First-principles data

[r2SCAN] Zr3Co2Ru in P4/mmm: bulk modulus = 152 GPa
[PBEsol] GaAl5P3As3 in Pmm2: cell volume per atom = 22 Å³ per atom
[HSE06] AgCNi2Ru in P4/mmm: elastic modulus C33 = 529.8 GPa, elastic modulus C44 = 76.97 GPa, polycrystalline Poisson's ratio ν (Hill average) = 0.320, aggregate compressional wave velocity V_P = 5.960 km/s, polycrystalline shear wave velocity = 3.064 km/s, θ_D^el = 450.0 K
[r2SCAN] Al3Fe7H2 in Cmmm: Fe 3d projected DOS at the Fermi level (states/eV per Fe atom) = 0.59, Al 3p projected DOS at the Fermi level (states/eV per Al atom) = 0.28, H 1s projected DOS at the Fermi level (states/eV per H atom) = 0.026
[isotropic Eliashberg theory in r²SCAN] N3ScZr2 in P-3m1: isotropic Eliashberg T_c = 8.1 K
[r²SCAN+rVV10] melt-quenched amorphous Ta0.8Hf0.13Sc0.07Ox (remark: a learned potential made the glass): ρ = 7.53 g/cm^3
[r²SCAN+rVV10] (001) F7H12N3O6Ti4 surface in C2: surface ionisation potential from a semi-local functional = 8.20 eV, surface semilocal EA = 5.88 eV
[r²SCAN+rVV10] ScNbNi2Sn2 in R3m: bulk modulus = 133 GPa
[r2SCAN] chalcopyrite CuGaS2 in I-42d: cell volume per atom = 19 Å³ per atom [observed: volume 18.72 Å³/atom (diffraction)]
[HSE06+SOC] CuLaSi in P63/mmc, holes: S (900 K, doping 1e+18 cm⁻³) = -31 μV K⁻¹, S (900 K, doping 1e+19 cm⁻³) = -31 μV K⁻¹, S (900 K, doping 1e+20 cm⁻³) = -30 μV K⁻¹
[HSE06] CN4Si2 in Aea2, Zr_C: zero-phonon line for electron capture in charge state +1 = 3.99 eV, relaxation energy E_rel (electron capture, initial charge +1) = 1.17 eV, emission peak energy for radiative electron capture in charge state +1 = 2.82 eV, emission FWHM at 300 K for electron capture in charge state +1 = 0.73 eV
[r²SCAN+rVV10] Cs2I6MgPb in Fm-3m: cell volume per atom = 44 Å³ per atom
[optB88-vdW] As6Nb5Ta in Amm2 (remark: doubtful: it includes the strain energy of another functional's geometry): formation energy = -0.6 eV per atom
[r²SCAN+rVV10] Cs2Te3Th in C2/m: mean Bader charge on cesium atoms = 0.76 e, mean Bader charge on thorium atoms = 2.08 e, mean Bader charge on tellurium atoms = -1.20 e
[SG4] Bi2O6SrTi in R3 (remark: doubtful): electron effective mass = 1.88 m_0
[r²SCAN+rVV10] C8H14MgN4O8 in P21/c: ΔE(VB1–VB2) = 0.00 eV